First-principles data

crystal; space group; system; functional; result; experiment
orthorhombic HgO; -; -; hybrid DFT (HSE06); calculated min. direct gap 2.92 eV; -
Na–O in 4 nm of Ga18In18N36; -; -; VASP (PBE+U); "defect level position above Ev 0.9177 eV; log10 of the trap-assisted (SRH) recombination lifetime -9.16 s; IQE at 1000 A/cm² 4.98 %"; -
TiSiC2; P-4m2; -; DFT (LDA); lowest optical phonon frequency at Γ (imaginary shown as negative) 137.8 cm⁻¹; -
P₄S₁₆; P-1, no. 2; -; r²SCAN+D4; crystallographic density Dx 1.99 g/cc; -
Rb₂LiAlF₆; R3, no. 146; -; DFT (r2SCAN); "crystallographic density Dx 3.24 g/cc; energy relative to the most stable decomposition products 134 meV/atom; cohesive energy per atom 4.52 eV atom⁻¹"; -
KCaSb; P4/nmm, no. 129; -; r²SCAN+rVV10; "pressure coefficient of the mean refractive index -0.11 10⁻³ per GPa; largest stress-optical coefficient 27.76 per TPa; max. AOFM for longitudinal acoustic waves 7.90 10⁻¹⁵ s³/kg; Brillouin figure (n⁷p²/ρv)_max 79.0 10⁻⁹ m² s/kg"; -
Sr₂CrOsO₆; P2₁/m, no. 11; -; r²SCAN+U; magnetic moment per atom 0.00 μB per atom; Sr2CrOsO6 (R-3): saturation moment per atom = 0.022 μB (polycrystal, 4.5 K, vibrating-sample magnetometry up to 35 T)
CsCrO₂; Fdd2, no. 43; -; r²SCAN+U; "crystallographic density Dx 4.94 g/cc; energy relative to the most stable decomposition products 162 meV/atom; Fermi-level density of states 0.07 per eV per atom"; -
PbSn(BF4)F3; Cc; -; DFT (r2SCAN); heat of formation -2.76 eV atom⁻¹; -
Li₂BaBi₂; I4/mmm, no. 139; wavelength: 633, thickness: 10; DFT (PBE); "b* (yellowness/blueness) -12; metric chroma (C*) 14; planar-surface αs 50 %; luminous transmittance T_lum at a film thickness of 10 nm 44 %; width of the hyperbolic energy window 1.03 eV"; -
Ir5CoAl6; Cmmm; -1% uniaxial strain along [100]; DFT (PBE); "length of lattice vector a 4.199 angstrom; lattice constant b 12.75 angstrom; cell parameter along the c axis 5.995 angstrom; crystallographic density Dx 12.23 g/cc; average nearest-neighbor distance 2.563 angstrom; minimum distance from Co to its nearest neighbors 2.551 angstrom"; -
LiTiPtAl; F-43m, no. 216; -; r²SCAN+rVV10; magnetic moment per atom 0.00 μB per atom; -
Sc₂Se₂BrCl; Pmm2, no. 25; -; HSE06+D3; magnetic moment per atom 0.00 μB per atom; -
KSi₂As₃; C2/m, no. 12; -; DFT (r2SCAN); magnetic moment per atom 0.00 μB per atom; -
HfCo₂Si₂; I4/mmm, no. 139; -; PET-OMAD-S (machine-learned potential); mean atomic volume 13.0 Å³ per atom; -
LiMg₂Ru; Fm-3m, no. 225; -; DFT (r2SCAN); "width of the hyperbolic energy window 0.00 eV; metric chroma (C*) 6; CIELAB L* 78; a* (redness/greenness) 6; b* (yellowness/blueness) 1; lowest of the three principal plasma energies 4.55 eV"; -